Calculated properties

HSEsol gives 3R-NbSe2 (space group R3m) a DOS within ~0.2 eV of EF of 0.725 states/eV per atom and a mean Fermi velocity ⟨vF⟩ of 2.995 10⁵ m/s.

HSE06 hybrid DFT gives Si substituting for Te in amorphous O-Te (33.3 at.% Te, balance O) (mean of the individual site values) (remark: this method failed its lab check; a learned potential made the glass; the carrier often lies away from the defect) a charge-state transition level (1+/0) referenced to the VBM of 0.64 eV, a charge-state transition level (1+/0) under the CBM of 3.28 eV, a charge-state transition level (0/1-) referenced to the VBM of 2.97 eV, a charge-state transition level (0/1-) under the CBM of 0.95 eV, a charge-state transition level (1-/2-) referenced to the VBM of 2.10 eV and a charge-state transition level (1-/2-) under the CBM of 1.82 eV.

When C3H8BrNPd (P21/c) is measured, the volume is 11.09 Å³/atom (120 K, diffraction). r²SCAN+rVV10 predicts that C3H8BrNPd (space group P21/c) has a volume of 10.6 Å³ per atom.

r²SCAN + SOC predicts that n-type carriers in Ba2LaTaO6 (space group C2/m) has a thermoelectric power (TEP) at 300 K with doping of 1e+18 per cubic centimetre of -590 uV/K, a thermoelectric power (TEP) at 300 K with doping of 1e+19 per cubic centimetre of -392 uV/K, a thermoelectric power (TEP) at 300 K with doping of 1e+20 per cubic centimetre of -200 uV/K and a thermoelectric power (TEP) at 300 K with doping of 1e+21 per cubic centimetre of -73 uV/K.

r²SCAN+rVV10 gives Ba2Cu2SbAs (space group P-6m2) an interband contribution to ε2 at 0.5 eV of 0.61, an interband contribution to ε2 at 0.75 eV of 0.38, an interband contribution to ε2 at 1 eV of 0.61, an interband contribution to ε2 at 1.25 eV of 3.4, an interband contribution to ε2 at 1.5 eV of 6.9 and an interband contribution to ε2 at 2 eV of 13.

r2SCAN meta-GGA predicts that Sr2CuGa (space group P21/m) has a formation energy per atom of -0.26 eV/atom.

r²SCAN+U shifted to the HSE06 gap predicts that LiWSb2O8 (space group Cmmm) has a computed absorption onset relative to the band gap of 2.10 eV, a direct optical absorption onset E_onset at 10 μm⁻¹ of 3.89 eV, a coefficient of direct absorption for 589 nm light of 0.13 per μm and an ideal solar cell efficiency for a 0.5 μm thick absorber with direct absorption only of 0.9 %.

r2SCAN meta-GGA gives Y2AuZn7 (space group P-4m2) (remark: metallic, and in good metals electrons carry most of the heat) a K/G of 3.81, a longitudinal sound velocity vL of 3.97 km/s, a S-wave velocity VS of 1.75 km/s, an average acoustic velocity of 1.98 km/s, a ΘD of 224 K and a minimum lattice thermal conductivity κ_min of 0.60 W/(m K).

HSE06 hybrid DFT predicts that the H interstitial in CuInHfS4 (space group Imma) (remark: further charges may be stable) has a charge-state transition level (1+/1-) referenced to the VBM of 1.19 eV and a charge-state transition level (1+/1-) under the CBM of 0.11 eV.

r²SCAN+rVV10 gives C11H12N2O2 (space group P-1) a minimum H–N interatomic distance of 1.03 Å, a minimum C–H interatomic distance of 1.08 Å, a minimum C–O interatomic distance of 1.24 Å, a minimum C–N interatomic distance of 1.34 Å and a closest C–C contact distance of 1.38 Å.

HSE06 hybrid DFT predicts that ZnV3(P2O7)2 (space group P21/c) has a size of the largest magnetic moment inside any vanadium atomic sphere of 2.23 μB.

r2SCAN meta-GGA gives YbNi2 (space group Fd-3m) a free-carrier plasma energy without interband screening of 3.30 eV, a first (lowest) plasmon energy of 13.74 eV, a −ε′/ε″ (633 nm) of 0.18, a solar absorptance αs (opaque) of 39 %, a luminous transmittance of a 10 nm thick film of 24 % and an avg. Im ε_inter for λ from 800 to 2500 nm of 43.

r²SCAN + SOC predicts that n-type carriers in half-Heusler NbIrGe (remark: The undoped crystal's own electrons and holes change the coefficient by 10 μV/K or more up to 10¹⁸ per cm³ at 900 K, and the second set's often at heavier doping and lower temperature too. Those values hang on the gap, and on giving electrons and holes the same relaxation time. HSE06 gives these bands a gap of 1.27 eV) has a maximum PF/τ at 300 K of 6.9 ×10¹⁰ W/(m K² s), a maximum PF/τ at 600 K of 20 ×10¹⁰ W/(m K² s) and a maximum PF/τ at 900 K of 47 ×10¹⁰ W/(m K² s).

r²SCAN+U predicts that NiIrO4 (space group Cmmm) has an EFG Vzz (Ni) of 0.51 ×10²¹ V/m², a size of the Ni NMR quadrupolar coupling CQ of 1.99 MHz and a position of the highest-frequency peak in the nickel NQR spectrum of 1.02 MHz.

As measured, HoPt2 (Fd-3m) has a volume of 18.23 Å³/atom (diffraction). BEEF-vdW gives HoPt2 (space group Fd-3m) a volume of 19.1 Å³ per atom.

r2SCAN meta-GGA gives Y6Ir5Au (space group Immm) a density of states at the Fermi energy of 0.41 per eV per atom.

r²SCAN+rVV10 predicts that Rb2CaCl3F (space group Immm) has a size of the Ca NMR quadrupolar coupling CQ of 5.08 MHz, a position of the highest-frequency peak in the calcium NQR spectrum of 1.09 MHz, an EFG Vzz (F) of 0.75 ×10²¹ V/m² and an EFG asymmetry parameter η at the F site of 0.65.

As measured, Mn2(PO4)F (C2/c) has a Curie-Weiss temperature of -50 K (Curie-Weiss fit above about 100 K, magnetic susceptibility). r²SCAN+U gives triplite manganese(II) phosphate fluoride a θCW of -37 K.

r2SCAN meta-GGA predicts that Ba2CaRhO6 (space group Fm-3m) has a θCW of -219 K.

strained cells' levels (r²SCAN, without spin-orbit coupling) predicts that niter (potassium nitrate) has a conduction-band deformation potential of 1.0 eV.

r²SCAN+rVV10 predicts that C16H16Cl2N4O6 (space group P-1) has a C 2p orbital occupancy per atom of 2.5, an occupied C 2p band centre relative to the VBM of -5.08 eV, a H 1s orbital occupancy per atom of 0.5, an occupied H 1s band centre relative to the VBM of -6.18 eV, an O 2p orbital occupancy per atom of 4.8 and an occupied O 2p band centre relative to the VBM of -3.66 eV.

PBE0 predicts that Na on Zn's site next to a vacancy of Zn in wurtzite ZnO (space group P63mc) (remark: the host may rearrange around Na_Zn–v_Zn(0)) has a charge-state transition level (0/2-) referenced to the VBM of 1.59 eV.

r2SCAN meta-GGA predicts that BaCaPd4Sn2 (space group P-6m2) has a spectral reflectance R(λ) at 450 nm of 35 %, a spectral reflectance R(λ) at 550 nm of 45 %, a spectral reflectance R(λ) at 633 nm of 54 % and a spectral reflectance R(λ) at 650 nm of 58 %.

r2SCAN meta-GGA predicts that the (1 3 2) face of Ba4SrAu3 (space group Cc) (outermost layer Ba4SrAu3, subsurface Ba4SrAu3) has a γ_avg of 0.48 J/m^2 and a half the trace of the mean surface stress tensor (tensile positive) of 0.2 N/m.